r²SCAN predicts that α-MoB<sub>2</sub> has a strongest Raman line of 857 cm-1.
r²SCAN predicts that Ti2Bi (I4/mmm) has a mean Bader charge (Ti) of 0.61 e and a mean Bader charge (Bi) of -1.22 e.
r2SCAN+U predicts that monoclinic Ti<sub>2</sub>FeO<sub>5</sub> (C2/c, monoclinic) has a Neel temperature of 18 K, a mean field temperature of 46 K, a Curie Weiss temperature of -40 K, a magnon bandwidth of 6.5 meV, a fastest magnon speed of 3.0 km/s and a slowest magnon speed of 0.77 km/s. When Ti2FeO5 (Cmcm) is measured, the Néel temperature is 41.8 K (with Fe and Ti partly mixed on their sites, by muon-spin rotation, on single crystals).
r²SCAN gives orthorhombic ScSr<sub>2</sub>LiSi<sub>2</sub> (Ibam, orthorhombic) a quadrupole coupling size (Sr) of 12.8 MHz, a highest NQR line (Sr) of 2.12 MHz, a field gradient Vzz (Sc) of -2.47 ×10²¹ V/m², a field gradient's asymmetry (Sc) of 0.65, a quadrupole coupling size (Sc) of 13.1 MHz and a highest NQR line (Sc) of 2.69 MHz.
PBEsol predicts that triclinic Au<sub>3</sub>AgO<sub>4</sub> (P-1, triclinic) (ordered, space group P-1, 46% unlike pairs) has a formation energy of -0.1 eV per atom.
r2SCAN+rVV10 with HSE06 band edges predicts that F-43m ZnSe(100) on Fm-3m MnSe(100) has a valence offset (film less substrate) of -0.42 eV and a conduction offset (film less substrate) of -0.28 eV. As measured, the interface of MnSe with ZnSe has a valence band offset of 0.17 eV (in size).
r²SCAN gives monoclinic Li<sub>2</sub>Cu<sub>3</sub>Se<sub>4</sub>O<sub>14</sub> (C2/c, monoclinic) a rms displacement along one axis at 0 K (Li) of 0.088 Å, a rms displacement along one axis at 0 K (Cu) of 0.045 Å, a rms displacement along one axis at 0 K (Se) of 0.039 Å and a rms displacement along one axis at 0 K (O) of 0.063 Å.
PBEsol+DMFT gives rhombohedral SnNi<sub>6</sub>Ca<sub>2</sub>C (R-3m, rhombohedral) a largest lasting moment of a d shell in the paramagnet of 0.071 μB, a largest instantaneous moment of a d shell of 0.982 μB and a mass enhancement of the quasiparticles of 1.338.
r2SCAN+rVV10 gives rhombohedral Bi<sub>6</sub>IO<sub>12</sub> (R-3, rhombohedral) a volume of 16 Å³ per atom.
r²SCAN gives Pd2Co8Ni (C2/m) a formation energy of 0.0 eV per atom.
r2SCAN+rVV10 shifted to the HSE06 gap predicts that TlCuGa2Br8 (P-3) has an onset of direct absorption at 1 per μm of 3.60 eV, a calculated onset above band gap of 0.44 eV, an onset of direct absorption at 10 per μm of 3.91 eV, a direct absorption at 589 nm of 0.00 per μm and an efficiency of an ideal solar cell 0.5 μm thick by direct absorption of 1.1 %.
r²SCAN gives trigonal Mo<sub>13</sub>V<sub>6</sub>N<sub>20</sub> (P-3, trigonal) a volume of 10 Å³ per atom.
r2SCAN+rVV10 predicts that orthorhombic Al<sub>2</sub>BaTe<sub>2</sub>Se<sub>2</sub> (Cccm, orthorhombic) has an energy above hull of 25 meV/atom, a cohesive energy of 4.14 eV/atom, a density of 4.46 g/cm³ and a formation energy with spin-orbit coupling of -1.258 eV/atom.
r²SCAN gives monoclinic IrGaSr<sub>2</sub>O<sub>6</sub> (P2<sub>1</sub>/c, monoclinic) an electron density of states mass of 2.4 m_e, an effective density of conduction states at 300 K of 9.2e+19 per cm³, a distance to the next conduction band of its spin of 0.01 eV, a hole mass of 5.2 m_e, a hole density of states mass of 5.7 m_e and an effective density of valence states at 300 K of 3.4e+20 per cm³.
HISS gives Y substituting for Mg in Mg2PN3 (Cmc21) (1 in 16) a calculated widest gap near the Fermi level of 4.211 eV, a calculated gap between filled and empty levels of 1.196 eV and a net spin moment of the cell of 1 μB. When undoped Mg2PN3 (Cmc21) is measured, the band gap is 5.0 eV (powder, diffuse reflectance).
r²SCAN gives rhombohedral Be<sub>9</sub>Ta<sub>2</sub>Ti (R-3m, rhombohedral) a states at Fermi level with spin-orbit coupling of 0.32 per eV per atom and a cohesive energy with spin-orbit coupling of 4.73 eV/atom.
r²SCAN gives hexagonal AuPt<sub>2</sub>Mg<sub>3</sub>Y<sub>3</sub> (P-62m, hexagonal) a wavelength (dip in reflectance) of 720 nm and a reflectance (dip in reflectance) of 49 %.
r2SCAN shifted to the HSE06 gap gives tetragonal CaSiN<sub>2</sub> (I-42d, tetragonal) an onset of direct absorption at 1 per μm of 5.58 eV, a calculated onset above band gap of 0.18 eV, an onset of direct absorption at 10 per μm of 5.69 eV, a direct absorption at 589 nm of 0.00 per μm and an efficiency of an ideal solar cell 0.5 μm thick by direct absorption of 0.0 %.
HSE06 gives trigonal Sn<sub>2</sub>Au<sub>2</sub>MgSr (P-3m1, trigonal) a lowest optical phonon at the zone centre (negative if imaginary) of 35.37 cm⁻¹.
r²SCAN predicts that the (001) surface plane of tetragonal intermetallic Ce2CoIn8 (P4/mmm) (CeIn termination above 2 In) has a work function of 3.2 eV.
r2SCAN with the gap of HSE06, with independent particles predicts that rhombohedral SnY<sub>2</sub>S<sub>4</sub> (R-3m, rhombohedral) has a film's extinction coefficient k at 193 nm of 2.06 and a film's refractive index n at 193 nm of 1.43.
PBEsol gives rhombohedral Zn<sub>2</sub>Hg<sub>2</sub>MgSe<sub>5</sub> (R3m, rhombohedral) a bulk modulus of 54 GPa.
r²SCAN gives tetragonal Ag<sub>5</sub>Mg<sub>4</sub>Sc (P4/mmm, tetragonal) a resistivity times mean free path along worst axis of 16.0 ×10⁻¹⁶ Ω m².
r²SCAN predicts that CsBrF6 (R-3) has a highest polar longitudinal frequency of 589 cm-1.